Calculated properties

SiI2Br [Pnma] was studied in HSE06, where its calculated min. direct gap equals 4.06 eV.

Ba₂LaGaS₅ [No. 36] was studied in HSE06, where its calculated min. direct gap equals 2.44 eV and its calculated SOC-corrected band gap equals 2.42 eV.

Within r²SCAN, BaAcTcN₄ [No. 11] is found to have a calculated min. direct gap of 2.26 eV and a calculated SOC-corrected band gap of 2.12 eV.

Within HSE06, Y2O3 [R-3c] is found to have a calculated min. direct gap of 6.22 eV, a calculated SOC-corrected band gap of 6.10 eV, a ρ of 5.18 g/cm3 and a formation energy ΔEcp relative to the most competing phases of 54 meV/atom. As measured, Y2O3 (cubic bixbyite, Ia-3) has an optical gap of 5.71 eV (powder, diffuse reflectance). As measured, Y2O3 (cubic, Ia-3) has a band gap of 5.6 eV and a density of 5 g/cm³ (theoretical density, X-ray and pycnometer).

Within r²SCAN+U, CsKNpCl₆ [No. 163] is found to have a calculated min. direct gap of 2.43 eV and a calculated SOC-corrected band gap of 2.22 eV.

Within HSE06, NaRa₃Ti₅Ta₃O₂₁ [No. 36] is found to have a calculated min. direct gap of 3.78 eV.

Within HSE06, cubic cesium tin bromide is found to have a calculated min. direct gap of 0.68 eV.

Within GW (G0W0 from r²SCAN), HgZn₂Se₃ [No. 9] is found to have a calculated min. direct gap of 1.57 eV, a Z factor at the valence band edge of 0.76, a spectral weight of the quasiparticle peak at the CBM of 0.79, a calculated SOC-corrected band gap of 1.47 eV and a calculated minimum vertical band gap in the presence of SOC of 1.47 eV.

Within HSE06, Bi₂SeS₂ [No. 62] is found to have a calculated min. direct gap of 1.87 eV and a calculated SOC-corrected band gap of 1.32 eV.

Within r²SCAN+U, Rb₃PuBr₆ [No. 14] is found to have a calculated min. direct gap of 2.03 eV and a calculated SOC-corrected band gap of 1.79 eV.

Within HSE06, Sr₇SiN₆ [No. 60] is found to have a calculated min. direct gap of 2.20 eV.

Within r²SCAN, Li(H2SeO3)(HSeO3) [Pc] is found to have a calculated min. direct gap of 4.89 eV. Experimentally, it has an optical gap of 4.9 eV (single crystal, 298 K, approximate value, optical absorption edge).

RbMgSbS₃ [No. 11] was studied in HSE06, where its calculated min. direct gap equals 2.59 eV, its calculated SOC-corrected band gap equals 2.33 eV and its calculated minimum vertical band gap in the presence of SOC equals 2.53 eV.

C₁₄H₈N₂O₆U [No. 2] was studied in HSE06, where its calculated min. direct gap equals 2.79 eV, its calculated SOC-corrected band gap equals 2.66 eV and its calculated minimum vertical band gap in the presence of SOC equals 2.78 eV.

Be₅O₄Te [No. 113] was studied in r²SCAN, where its calculated min. direct gap equals 2.95 eV.

Within HSE06, LaInGeSe₄ [No. 4] is found to have a calculated min. direct gap of 1.73 eV and a calculated SOC-corrected band gap of 1.51 eV.

Within HSE06, Cs2Ca2Si3O9 [Pc] is found to have a calculated min. direct gap of 5.99 eV and a calculated SOC-corrected band gap of 5.99 eV.

silver tetrabromoaluminate [No. 112] was studied in r²SCAN+rVV10, where its calculated min. direct gap equals 3.70 eV.

La₂MoN₄ [No. 14] was studied in HSE06, where its calculated min. direct gap equals 2.79 eV and its calculated SOC-corrected band gap equals 2.78 eV.

Eu₂GeO₄(CO₃) [No. 2] was studied in HSE06, where its calculated min. direct gap equals 2.81 eV.

Within HSE06, copper(II) chloride [No. 58] is found to have a calculated min. direct gap of 2.95 eV.

Within HSE06, CdZnCl4 [C2/m] is found to have a calculated min. direct gap of 5.33 eV and a calculated SOC-corrected band gap of 5.23 eV.

CaLuF₅ [No. 15] was studied in HSE06, where its calculated min. direct gap equals 9.39 eV, its calculated SOC-corrected band gap equals 9.36 eV and its calculated minimum vertical band gap in the presence of SOC equals 9.36 eV.

Within HSE06, CoInZrS3 [Cmcm] is found to have a calculated min. direct gap of 1.22 eV.